formula & space group & method & result & experiment \\
\hline
Pd₃Pb₂Se₂ & R3̄m, #166 & DFT-r2SCAN & field gradient Vzz (Se) 2.74 ×10²¹ V/m²; field gradient's asymmetry (Se) 0.00 & - \\
Ti₄AgGaC₂ & P6₃/mmc, #194 & DFT-r2SCAN & field gradient Vzz (C) 0.22 ×10²¹ V/m²; field gradient's asymmetry (C) 0.00 & - \\
Mn₂FeGe & P4/mmm, #123 & DFT-r2SCAN & field gradient Vzz (Ge) 2.44 ×10²¹ V/m²; field gradient's asymmetry (Ge) 0.43; quadrupole coupling size (Ge) 11.6 MHz; highest NQR line (Ge) 1.90 MHz & - \\
ferroelectric LiNbO₃ & R3c, #161 & DFT-r2SCAN & field gradient Vzz (Li) 0.057 ×10²¹ V/m²; field gradient's asymmetry (Li) 0.00; quadrupole coupling size (Li) 0.055 MHz; highest NQR line (Li) 0.028 MHz; field gradient Vzz (Nb) 3.26 ×10²¹ V/m²; field gradient's asymmetry (Nb) 0.00 & quadrupole coupling = 0.0552 MHz (for Li, for ⁷Li) \\
In₂GaBi & P2₁/m, #11 & r²SCAN+rVV10 & field gradient Vzz (In) -4.49 ×10²¹ V/m²; field gradient's asymmetry (In) 0.27; quadrupole coupling size (In) 83.8 MHz; highest NQR line (In) 13.9 MHz; field gradient Vzz (Ga) -1.33 ×10²¹ V/m²; field gradient's asymmetry (Ga) 0.12 & - \\
KTl₂Sb & Cmcm, #63 & r²SCAN+rVV10 & field gradient Vzz (K) -1.82 ×10²¹ V/m²; field gradient's asymmetry (K) 0.93; quadrupole coupling size (K) 2.66 MHz; highest NQR line (K) 1.51 MHz; field gradient Vzz (Tl) 5.75 ×10²¹ V/m²; field gradient's asymmetry (Tl) 0.74 & - \\
Sr₂Au₄Zn₅ & Fmmm, #69 & DFT-r2SCAN & field gradient Vzz (Sr) 7.62 ×10²¹ V/m²; field gradient's asymmetry (Sr) 0.29; quadrupole coupling size (Sr) 56.2 MHz; highest NQR line (Sr) 9.30 MHz & - \\
IrIn₆Ge₂ & P6̄2m, #189 & DFT-r2SCAN & field gradient Vzz (Ge) 3.58 ×10²¹ V/m²; field gradient's asymmetry (Ge) 0.00; quadrupole coupling size (Ge) 17.0 MHz; highest NQR line (Ge) 2.83 MHz & - \\
Zr₂Ag & Cmcm, #63 & DFT-r2SCAN & field gradient Vzz (Ag) 2.61 ×10²¹ V/m²; field gradient's asymmetry (Ag) 0.58 & - \\
MnF₄ & Cmce, #64 & r²SCAN+U+rVV10 & field gradient Vzz (Mn) -17.1 ×10²¹ V/m²; field gradient's asymmetry (Mn) 0.02; quadrupole coupling size (Mn) 137 MHz; highest NQR line (Mn) 41.0 MHz & - \\
LiTeI₄ & Cccm, #66 & r²SCAN+rVV10 & field gradient Vzz (Li) 0.01 ×10²¹ V/m²; field gradient Vzz (Te) 28.9 ×10²¹ V/m²; field gradient's asymmetry (Te) 0.04 & - \\
GaSiP₃ & Pnma, #62 & DFT-r2SCAN & field gradient Vzz (Ga) -7.46 ×10²¹ V/m²; field gradient's asymmetry (Ga) 0.12; quadrupole coupling size (Ga) 30.8 MHz; highest NQR line (Ga) 15.4 MHz; field gradient Vzz (Si) -0.54 ×10²¹ V/m²; field gradient's asymmetry (Si) 0.52 & - \\
YScCTe & P3̄m1, #164 & DFT-r2SCAN & field gradient Vzz (Y) 1.39 ×10²¹ V/m²; field gradient's asymmetry (Y) 0.00; field gradient Vzz (Sc) 0.79 ×10²¹ V/m²; field gradient's asymmetry (Sc) 0.00; quadrupole coupling size (Sc) 4.20 MHz; highest NQR line (Sc) 0.901 MHz & - \\
V4Si2N & Pbam & DFT-r2SCAN & field gradient Vzz (Si) -4.33 ×10²¹ V/m²; field gradient's asymmetry (Si) 0.58; field gradient Vzz (N) -0.30 ×10²¹ V/m²; field gradient's asymmetry (N) 0.45; quadrupole coupling size (N) 0.146 MHz; highest NQR line (N) 0.126 MHz & - \\
Zr₆In₂Al & P6̄2m, #189 & DFT-r2SCAN & field gradient Vzz (In) 17.5 ×10²¹ V/m²; field gradient's asymmetry (In) 0.00; quadrupole coupling size (In) 327 MHz; highest NQR line (In) 54.5 MHz; field gradient Vzz (Al) 1.05 ×10²¹ V/m²; field gradient's asymmetry (Al) 0.00 & - \\
Ti₁₀Ga₃Sb₃ & P6̄2m, #189 & DFT-r2SCAN & field gradient Vzz (Ga) 6.58 ×10²¹ V/m²; field gradient's asymmetry (Ga) 0.77; quadrupole coupling size (Ga) 27.2 MHz; highest NQR line (Ga) 14.9 MHz; field gradient Vzz (Sb) 10.8 ×10²¹ V/m²; field gradient's asymmetry (Sb) 0.95 & - \\
LiPbScO₄ & Imma, #74 & DFT-r2SCAN & field gradient Vzz (Li) 0.011 ×10²¹ V/m²; field gradient's asymmetry (Li) 0.67; quadrupole coupling size (Li) 0.011 MHz; highest NQR line (Li) 0.006 MHz; field gradient Vzz (Pb) -14.8 ×10²¹ V/m²; field gradient's asymmetry (Pb) 0.54 & - \\
SrRh₂As₂ & P4/nmm, #129 & DFT-r2SCAN & field gradient Vzz (Sr) 0.21 ×10²¹ V/m²; field gradient's asymmetry (Sr) 0.00; quadrupole coupling size (Sr) 1.52 MHz; highest NQR line (Sr) 0.254 MHz & - \\
Au₂Zn & P6₃/mmc, #194 & DFT-r2SCAN & field gradient Vzz (Zn) 3.45 ×10²¹ V/m²; field gradient's asymmetry (Zn) 0.00; quadrupole coupling size (Zn) 10.2 MHz; highest NQR line (Zn) 3.05 MHz & - \\
La₂Zn₂Al & C2/m, #12 & DFT-r2SCAN & field gradient Vzz (Al) 0.63 ×10²¹ V/m²; field gradient's asymmetry (Al) 0.84; quadrupole coupling size (Al) 2.25 MHz; highest NQR line (Al) 0.609 MHz & - \\
C₁₂H₁₄Cl₂N₂O₈ & P1̄, #2 & r²SCAN+rVV10 & field gradient Vzz (N) -2.26 ×10²¹ V/m²; field gradient's asymmetry (N) 0.22; quadrupole coupling size (N) 1.12 MHz; highest NQR line (N) 0.902 MHz; field gradient Vzz (Cl) 0.38 ×10²¹ V/m²; field gradient's asymmetry (Cl) 0.54 & - \\
Cs₃HSe₂O₈ phase III & - & DFT-r2SCAN & field gradient Vzz (H) -0.34 ×10²¹ V/m²; field gradient's asymmetry (H) 0.58; quadrupole coupling size (H) 0.023 MHz; highest NQR line (H) 0.021 MHz; field gradient Vzz (Se) 6.86 ×10²¹ V/m²; field gradient's asymmetry (Se) 0.11 & - \\
RuSbP & P2₁/c, #14 & DFT-r2SCAN & field gradient Vzz (Ru) 2.40 ×10²¹ V/m²; field gradient's asymmetry (Ru) 0.85; quadrupole coupling size (Ru) 26.7 MHz; highest NQR line (Ru) 7.22 MHz; field gradient Vzz (Sb) 21.9 ×10²¹ V/m²; field gradient's asymmetry (Sb) 0.81 & - \\
C₃H₁₁AlOSi & C2/c, #15 & r²SCAN+rVV10 & field gradient Vzz (O) -5.43 ×10²¹ V/m²; field gradient's asymmetry (O) 0.87; quadrupole coupling size (O) 3.36 MHz; highest NQR line (O) 0.909 MHz & - \\